Calculated properties

Compound, Space group, System, lab value, Functional, Remark, Result
tetragonal intermetallic VRh8, "I4/mmm, no. 139", -, -, PET-OMAD-S (machine-learned potential), -, formation energy from the elements -0.18 eV atom⁻¹
rhombohedral Ag2AuF (silver gold fluoride), "R3m, no. 160", -, -, HSE, -, calculated band gap including spin-orbit coupling 0.00 eV
NiCr2Te4, Fd-3m, -, -, r²SCAN, -, ω_p 2.64 eV; rms electron group velocity at E_F 3.08 ×10⁵ m/s; resistivity–mean free path product (ρλ) 27.2 ×10⁻¹⁶ Ω m²; spin polarisation of the current -36 %
orthorhombic YSiNO2, "Imma, no. 74", -, -, r²SCAN, -, formation energy from the elements -2.60 eV atom⁻¹
monoclinic Hf4Zr2Ga3N3 (hafnium zirconium gallium nitride), "C2/c, no. 15", -, -, r²SCAN, -, formation energy from the elements -1.24 eV atom⁻¹
monoclinic Ga2Al4P5Se, "Cm, no. 8", distant dopant pair, -, GGA-PBEsol, -, calculated widest DOS gap near the Fermi level E_F 1.240 eV; calculated energy separation between the highest filled and lowest empty states 0.000 eV
Mg4TeO7, R3, -, -, rMS-RPBEl, doubtful: the cell and its end members may not have kept one structure, ΔE_mix vs. Pa-3 MgO2 and Pa-3 MgTe2 233.9 meV per atom
orthorhombic intermetallic YZn3, "Pnma, no. 62", -, -, r²SCAN, -, V_zz(Y) 2.71 ×10²¹ V/m²; asymmetry parameter η of the Y EFG tensor 0.20
tetragonal intermetallic Mg8Cu, "I4/mmm, no. 139", -, -, r²SCAN, -, "real part of the dielectric function at 633 nm -33; optical dielectric constant (imaginary part, 633 nm) 13"
orthorhombic SrAlSiN3, "Pmn21, no. 31", -, -, r2SCAN+rVV10, -, formation energy from the elements -1.50 eV atom⁻¹
trigonal intermetallic Ca4Pd2Au3, "P-3m1, no. 164", -, -, r²SCAN, -, width of the photon-energy range with hyperbolic dispersion 0.00 eV; average interband ε₂ between 800 and 2500 nm 39
Sc2(SeO3)(SeO4)(TeO3), P21/c, at 300 K, -, r²SCAN, -, Λ_median of heat-carrying phonons 6.9 nm; median group velocity of heat-carrying phonons 2.0 km/s; median τ of heat-carrying phonons 3.3 ps
BaPtCl6, C2/c, K on Ba's site, -, r2SCAN+rVV10 with HSE06 band edges, further charges may be stable, "E_ZPL (electron capture, initial charge 0) 2.13 eV; reorganization energy for electron capture by the q = 0 defect 0.74 eV; mean phonon energy of the q → q − 1 electron-capture transition with q = 0 21 meV; Huang–Rhys factor (lower bound) for electron capture in the 0 charge state 35.7; classical electron capture barrier for charge state 0 0.66 eV; vertical emission energy for radiative electron capture by the 0 state 1.39 eV"
NbVO5, P4/nmm, "(101) surface, ending in O over O and O, from the bulk band edges", -, r²SCAN, -, surface electron affinity 6.68 eV
monoclinic La3IrSi3 (lanthanum iridium silicide), "C2/m, no. 12", -, -, r²SCAN, -, magnetization M 0.00 μB/atom
monoclinic In2NpBr4Cl2, "C2/m, no. 12", -, -, r2SCAN+U, -, mean Bader effective charge Q_B of In 0.79 e; mean Bader effective charge Q_B of Np 2.22 e; mean Bader effective charge Q_B of Br -0.62 e; mean Bader effective charge Q_B of Cl -0.67 e
orthorhombic LiEuAs (lithium europium arsenide), "Pnma, no. 62", -, -, r²SCAN, -, magnitude of e²qQ/h at the Eu site 135 MHz; highest nuclear quadrupole resonance frequency of europium 40.5 MHz; V_zz(As) 4.41 ×10²¹ V/m²; asymmetry parameter η of the As EFG tensor 0.29; magnitude of e²qQ/h at the As site 33.1 MHz; highest nuclear quadrupole resonance frequency of arsenic 16.8 MHz
triclinic BiCuO(AsO4), "P-1, no. 2", -, -, r²SCAN, -, magnetization M 0.00 μB/atom
LiAgPuCl6, P-31c, -, -, r2SCAN+U, -, magnetization M 0.44 μB/atom
monoclinic intermetallic Pt4Cu3Ga2, "C2/m, no. 12", -, -, r²SCAN, -, Pt-5d N(E_F) per eV per Pt atom 0.22; Cu-3d N(E_F) per eV per Cu atom 0.11; Ga-4s N(E_F) per eV per Ga atom 0.055; Ga-4p N(E_F) per eV per Ga atom 0.23
tetragonal intermetallic CaTiPt2, "P4/mmm, no. 123", -, -, r²SCAN, -, Ca-3d N(E_F) per eV per Ca atom 0.38; Ti-3d N(E_F) per eV per Ti atom 1.13; Pt-5d N(E_F) per eV per Pt atom 0.26
Rb2NaHoF6, I4/m, electrons, -, r2SCAN + SOC, -, max. power factor/τ (T = 300 K) 3.0 ×10¹⁰ W/(m K² s); max. power factor/τ (T = 600 K) 8.3 ×10¹⁰ W/(m K² s); max. power factor/τ (T = 900 K) 15 ×10¹⁰ W/(m K² s)
Rb3CuO2, P21/c, -, -, r²SCAN, -, density 4.12 g/cm^3; energy relative to the most stable decomposition products -77 meV per atom; energy of cohesion 3.11 eV atom⁻¹
V5Pt, Cmmm, -, -, r2SCAN+SOC, -, formation energy from the elements -0.33 eV atom⁻¹
CaMg2ZnBi2N6, P1, -, -, r2SCAN+D3(BJ)-ATM, doubtful, m_h* (harmonic average over directions) 0.416 m₀
skippenite (Bi2TeSe2), R-3m, Se vacancy, -, r2SCAN+rVV10 with HSE06 band edges, -, FWHM at room temperature of the luminescence from hole capture by a centre of charge 0 0.30 eV
monoclinic Rb2CeBr4F2, "C2/m, no. 12", -, -, r2SCAN+rVV10, -, formation energy from the elements -2.49 eV atom⁻¹
orthorhombic TaB(010)/cubic GaN(100) interface, -, -, -, r2SCAN+rVV10, this method failed a lab check: work of separation, work of separation per unit area 5.95 J m-2
Y2CoC4, Ibam, -, -, r²SCAN, -, ω_p 2.16 eV; rms electron group velocity at E_F 3.35 ×10⁵ m/s; resistivity–mean free path product (ρλ) 38.3 ×10⁻¹⁶ Ω m²; plasma frequency along the direction where it is lowest 1.93 eV; maximum plasma energy ħω_p 2.43 eV; ρλ product along the best axis 30.3 ×10⁻¹⁶ Ω m²
triclinic C8H8CaO8, "P-1, no. 2", -, -, r2SCAN+rVV10, -, volume per atom 9.3 Å³/atom
tetragonal sodium cadmium orthophosphate, "I-4, no. 82", +1.5% (100) biaxial strain, unstrained NaCdPO4 (Pna21): volume = 12.71 Å³/atom (diffraction), r²SCAN, -, volume per atom 15.6 Å³/atom
orthorhombic intermetallic Y5ScCu6, "Immm, no. 71", -, -, r²SCAN, -, σ_abs/V for a small spherical nanoparticle in water at λ = 400–700 nm 30 μm²/μm³; σ_abs/V for a small spherical nanoparticle in water at λ = 700–1350 nm 6.8 μm²/μm³